Within r2SCAN+U, Ag1 F3 Ni1 (Pnma) (absolute temperature 300 K) is found to have a frequency below which heat is carried in 100 nm grains (50%) of 67 cm-1 and a frequency below which heat is carried in 100 nm grains (90%) of 381 cm-1. P63mc BeO(0001)A on Pnma LaGaO3(110) was studied in r2SCAN+rVV10, where its work of separation equals 2.60 J/m², its shortest distance across equals 1.51 Å and its interface dipole equals -0.85 eV. LaGaO3 (I4/mcm) was studied in HSE06, where its calculated least direct gap equals 5.05 eV and its calculated band gap with spin-orbit coupling equals 4.87 eV. In experiments on LaGaO3 (Pnma), the band gap is 4.4 eV. In experiments on LaGaO3 (orthorhombic perovskite, Pnma), the band gap is 4.4 eV. Within r2SCAN+rVV10, CuSc2Te2F4 (P4/mmm) is found to have a formation energy of -2.56 eV per atom. Nb5 Ta4 (P-3m1) was studied in r2SCAN, where its nearest neighbours (Nb–Nb) equals 2.84 Å and its nearest neighbours (Ta–Nb) equals 2.84 Å. A hydrogen interstitial in gamma-manganese tetraphosphide was studied in r2SCAN with HSE06 band edges, where its emission width at 300 K (hole capture at charge 0) equals 0.37 eV. Within r2SCAN+rVV10, C5H5N3OS (P21/c) is found to have a volume of 10.8 Å³ per atom. As measured, it has a volume of 11.65 Å³/atom (298 K, diffraction). Within HSE06 + spin-orbit coupling, Bi1 In1 Se3 (R3m) is found to have a undoped Seebeck coefficient (a, 600 K) of -174 μV/K, a undoped Seebeck coefficient (a, 900 K) of -142 μV/K, a undoped Seebeck coefficient (c, 300 K) of 185 μV/K, a undoped Seebeck coefficient (c, 600 K) of 174 μV/K and a undoped Seebeck coefficient (c, 900 K) of 173 μV/K. In2 O6 Ti1 Zn1 (R3) was studied in r2SCAN shifted to the HSE06 gap, where its refractive index at long wavelengths equals 2.10, its electronic permittivity equals 4.42, its refractive index at 589 nm equals 2.17, its birefringence at long wavelengths equals 0.092, its birefringence at 589 nm equals 0.104 and its Abbe number equals 24. Ag2 Cl8 Cr1 Tl1 (P2/m) was studied in r2SCAN+U+rVV10, where its calculated least direct gap equals 0.59 eV and its calculated band gap with spin-orbit coupling equals 0.60 eV. Within PBEsol+D3, magnesium metasilicate post-perovskite (Cmcm) (-3% equibiaxial strain in (001)) is found to have a calculated band gap of 5.55 eV. When unstrained MgSiO3 (enstatite, Pbca) is measured, the band gap is 8.8 eV (300 K, normal-incidence specular reflectance). Al5 S12 Y3 (Ia-3d) was studied in r2SCAN, where its electron density of states mass equals 0.64 m_e, its effective density of conduction states at 300 K equals 1.3e+19 per cm³, its distance to the next conduction band equals 0.19 eV, its hole mass equals 2.3 m_e, its hole density of states mass equals 6.2 m_e and its effective density of valence states at 300 K equals 3.9e+20 per cm³. Within r2SCAN+U+rVV10, CaVCl4 (C2/m) is found to have a volume of 24.5 Å³ per atom. Within r2SCAN, Cu1 S2 Zn1 (I-42d) is found to have a least plasma energy over polarisations of 3.43 eV, a ratio of the second-greatest to the greatest of the three principal plasma energies of 0.87, a share of sunlight that a flat surface absorbs of 52 %, a transmittance of daylight through a film 200 nm thick of 17 %, a plasmonic quality −ε1/ε2 at 555 nm of 0.00 and a reflectance at 555 nm of 5 %. Within r2SCAN, ScMg2Sn3 (Cmmm) is found to have a quadrupole coupling size (Mg) of 1.64 MHz and a highest NQR line (Mg) of 0.488 MHz. Co3(AsO4)2 (cobalt orthoarsenate) (P21/c) was studied in r2SCAN+U, where its mean electron effective mass equals 0.41 electron masses.